Task: give the experimental result for In2MgO4 (spinel, Fd-3m, Z = 8).
Answer: unit cell volume 688 Å³, or 12.29 Å³ per atom

Task: give the experimental result for Ba2SmPaO6 (Fm-3m, 40 atoms per cell, X-ray powder camera).
Answer: unit cell volume 679.6 Å³, or 16.99 Å³ per atom

Q: What unit cell volume has been measured for In(GaAu)2 (P63/mmc, 10 atoms per cell, single crystal, 293 K, single-crystal X-ray diffraction)?
A: 199.3 Å³, or 19.93 Å³ per atom.

Task: give the experimental result for Ba2Tl2O5 (Pnma, Z = 4, diffraction).
Answer: unit cell volume 654 Å³, or 18.17 Å³ per atom

Q: What unit cell volume has been measured for TiTe2 (P-3m1, Z = 1, single crystal)?
A: 79.77 Å³, or 26.59 Å³ per atom.

Task: give the experimental result for Cr3IrN (Pm-3m, 5 atoms per cell).
Answer: unit cell volume 56.76 Å³, or 11.35 Å³ per atom

Q: What unit cell volume has been measured for C2H4ON3 (P21/c, 80 atoms per cell, 295 K, diffraction)?
A: 714.6 Å³, or 8.93 Å³ per atom.

Q: What unit cell volume has been measured for NaTcO4 (I41/a, 24 atoms per cell, neutron powder diffraction)?
A: 338.8 Å³, or 14.12 Å³ per atom.

Q: What unit cell volume has been measured for Li2MoO4 (spinel, Fd-3m, Z = 8, high-temperature phase, phenakite type under normal conditions)?
A: 599.9 Å³, or 10.71 Å³ per atom.

Task: give the experimental result for Ag7AsS6 (P213, Z = 4, diffraction).
Answer: unit cell volume 1149 Å³, or 20.52 Å³ per atom

Q: What unit cell volume has been measured for USb (NaCl type, Fm-3m, Z = 4)?
A: 239.4 Å³, or 29.92 Å³ per atom.

Task: give the experimental result for Th3P4 (Th3P4 type, I-43d, Z = 4).
Answer: unit cell volume 640.5 Å³, or 22.88 Å³ per atom

Q: What unit cell volume has been measured for Ba2PbO4 (I4/mmm, Z = 2, diffraction)?
A: 245.5 Å³, or 17.53 Å³ per atom.

Q: What unit cell volume has been measured for Cs2KScCl6 (elpasolite, Fm-3m, Z = 4)?
A: 1285 Å³, or 32.14 Å³ per atom.

Task: give the experimental result for CaMn3O6 (P21/c, Z = 8, diffraction).
Answer: unit cell volume 868.4 Å³, or 10.85 Å³ per atom

Task: give the experimental result for C9H6CoN6O2 (C2/m, Z = 4, 200 K, diffraction).
Answer: unit cell volume 1043 Å³, or 10.87 Å³ per atom

Q: What unit cell volume has been measured for KSnAsS5 (Pbam, 32 atoms per cell, 293 K, diffraction)?
A: 833 Å³, or 26.03 Å³ per atom.

Q: What unit cell volume has been measured for Li (fcc, Fm-3m, 4 atoms per cell, 79 K)?
A: 83.97 Å³, or 20.99 Å³ per atom.

Q: What unit cell volume has been measured for AuTm (CsCl type, Pm-3m, 2 atoms per cell, 298 K)?
A: 43.47 Å³, or 21.73 Å³ per atom.

Task: give the experimental result for TiCr2 (MgZn2 type, P63/mmc, Z = 4, high-temperature modification).
Answer: unit cell volume 167.4 Å³, or 13.95 Å³ per atom

Q: What unit cell volume has been measured for TiGePt (F-43m, Z = 4, powder, diffraction)?
A: 209 Å³, or 17.42 Å³ per atom.

Q: What unit cell volume has been measured for YbPdSb (MgAgAs type, F-43m, 12 atoms per cell)?
A: 269.8 Å³, or 22.49 Å³ per atom.

Task: give the experimental result for Rb3Mo12PO40 (Pn-3m, 112 atoms per cell, 293 K, diffraction).
Answer: unit cell volume 1591 Å³, or 14.21 Å³ per atom

Task: give the experimental result for Ta (bcc, Im-3m, 2 atoms per cell).
Answer: unit cell volume 36.59 Å³, or 18.30 Å³ per atom